Computed values

Calculations on hexagonal YGaO$_3$ (P6$_3$cm) with HSE06 yield a calculated E$_g$^dir of 4.76 eV. Calculations on C$_{36}$H$_{34}$N$_2$ (P-1) with r2SCAN+rVV10 yield a calculated E$_g$^dir of 2.35 eV. With HSE06, we obtain for the zinc beryllium telluride ZnBe$_4$Te$_5$ (I-4) a calculated E$_g$^dir of 3.28 eV, a bandgap calculated with spin–orbit coupling (SOC) of 2.45 eV, a mass per unit volume of 5.22 g cm⁻³ and a decomposition energy (negative if stable) of 10 meV atom⁻¹. With r2SCAN, we obtain for LaBiO4 (P2/c) a calculated E$_g$^dir of 1.46 eV and a bandgap calculated with spin–orbit coupling (SOC) of 1.45 eV. With r2SCAN+rVV10, we obtain for the magnesium beryllium telluride MgBe$_3$Te$_4$ (P-4m2) a calculated E$_g$^dir of 2.27 eV. Calculations on ordered Mg$_{0.25}$Cd$_{0.75}$Te (Amm2) with HSE06 yield a calculated E$_g$^dir of 1.91 eV and a bandgap calculated with spin–orbit coupling (SOC) of 1.63 eV. With r2SCAN+rVV10, we obtain for C$_9$H$_4$Cl$_6$O$_4$ (P2$_1$) a calculated E$_g$^dir of 3.95 eV. Measurements on PbCl2 (Pnma) find a band gap of 4.86 eV (orthorhombic, 5 K, from n=1 and n=2 excitons, assumed hydrogenic, exciton series). Calculations on cotunnite (PbCl$_2$) (Pnma) with HSE06 yield a calculated E$_g$^dir of 4.97 eV, a bandgap calculated with spin–orbit coupling (SOC) of 4.14 eV and a calculated minimum vertical band gap in the presence of SOC of 4.30 eV. With HSE06, we obtain for luzonite-type In$_{0.25}$Ga$_{0.75}$P a calculated E$_g$^dir of 2.04 eV, a bandgap calculated with spin–orbit coupling (SOC) of 2.00 eV, a mass per unit volume of 4.30 g cm⁻³ and a decomposition energy (negative if stable) of 24 meV atom⁻¹. Calculations on TiP2O7 (P21/c) with r2SCAN yield a calculated E$_g$^dir of 3.34 eV. With r2SCAN+U, we obtain for the radium strontium manganese oxide RaSrMn$_2$O$_6$ (P6$_3$/mmc) a calculated E$_g$^dir of 2.30 eV and a bandgap calculated with spin–orbit coupling (SOC) of 2.22 eV. With HSE06, we obtain for ordered Cs$_{0.5}$Rb$_{0.25}$K$_{0.25}$F (P2/m) a calculated E$_g$^dir of 7.53 eV and a bandgap calculated with spin–orbit coupling (SOC) of 7.45 eV. Calculations on the sodium indium plutonium bromide NaIn$_2$PuBr$_6$ (R3) with r2SCAN+rVV10 yield a calculated E$_g$^dir of 1.07 eV and a bandgap calculated with spin–orbit coupling (SOC) of 0.92 eV. Calculations on CdIn2GeN4 (I-42m) with HSE06 yield a calculated E$_g$^dir of 1.15 eV and a bandgap calculated with spin–orbit coupling (SOC) of 1.16 eV. Calculations on Li$_5$NAt$_2$ (Immm) with HSE06 yield a calculated E$_g$^dir of 2.90 eV, a bandgap calculated with spin–orbit coupling (SOC) of 2.49 eV and a calculated minimum vertical band gap in the presence of SOC of 2.49 eV. Calculations on the potassium sodium manganese sulfide KNa$_2$MnS$_4$ (I-42m) with HSE06 yield a calculated E$_g$^dir of 1.84 eV. With HSE06, we obtain for Ca$_4$AsPO (I4mm) a calculated E$_g$^dir of 2.25 eV and a bandgap calculated with spin–orbit coupling (SOC) of 1.99 eV. With r2SCANh, we obtain for scheelite-type SrMoO$_4$ (I4$_1$/a) a calculated E$_g$^dir of 5.08 eV. With HSE06, we obtain for Cs2Cu2ZrTe4 (C222) a calculated E$_g$^dir of 2.31 eV, a bandgap calculated with spin–orbit coupling (SOC) of 1.87 eV and a calculated minimum vertical band gap in the presence of SOC of 2.28 eV. Calculations on xonotlite (Ca$_6$Si$_6$O$_{17}$(OH)$_2$) (P-1) with HSE06 yield a calculated E$_g$^dir of 6.25 eV and a bandgap calculated with spin–orbit coupling (SOC) of 6.25 eV. With HSE06, we obtain for La2MgHfO6 (P21/c) a calculated E$_g$^dir of 6.18 eV. With r2SCAN+U, we obtain for FeSb(P$_2$O$_7$)$_2$ (Pna2$_1$) a calculated E$_g$^dir of 3.06 eV. In experiments on Zn2Te3O8 (C2/c), the band gap is 3.75 eV (single crystal, optical absorption). With HSE06+D3, we obtain for zincospiroffite (Zn$_2$Te$_3$O$_8$) a calculated E$_g$^dir of 4.84 eV, a bandgap calculated with spin–orbit coupling (SOC) of 4.77 eV, a mass per unit volume of 5.75 g cm⁻³ and a decomposition energy (negative if stable) of -8 meV atom⁻¹. Calculations on the sodium lead neptunium oxide NaPb$_2$NpO$_6$ (P2$_1$/c) with HSE06 yield a calculated E$_g$^dir of 2.49 eV, a bandgap calculated with spin–orbit coupling (SOC) of 2.17 eV and a calculated minimum vertical band gap in the presence of SOC of 2.17 eV. Calculations on the strontium tin selenide SrSn$_2$Se$_4$ (Fdd2) (r2SCAN+rVV10 optimized structure) with LAK (remark: it relaxed far from the starting structure) yield a calculated E$_g$^dir of 1.72 eV. With HSE06, we obtain for Sr2ZnS3 (Pnma) a calculated E$_g$^dir of 3.37 eV and a bandgap calculated with spin–orbit coupling (SOC) of 3.35 eV. Calculations on Cs2SrU2O7 (I4/mmm) with HSE06 yield a calculated E$_g$^dir of 3.77 eV. Calculations on LaAuOSe (P4bm) with HSE06 yield a calculated E$_g$^dir of 2.04 eV, a bandgap calculated with spin–orbit coupling (SOC) of 1.97 eV and a calculated minimum vertical band gap in the presence of SOC of 1.97 eV. Calculations on ordered Cs$_{0.5}$Rb$_{0.5}$Se (P-62m) with r2SCAN+rVV10 yield a calculated E$_g$^dir of 1.40 eV. Calculations on Sr₂UMoO₆ (P2₁/c, no. 14) with HSE06 yield a calculated E$_g$^dir of 2.60 eV. With B3LYP, we obtain for post-perovskite CaIrO$_3$ a calculated E$_g$^dir of 1.76 eV. With HSE06, we obtain for C$_{14}$H$_{10}$MnN$_6$O$_4$ (Cc) a calculated E$_g$^dir of 3.61 eV.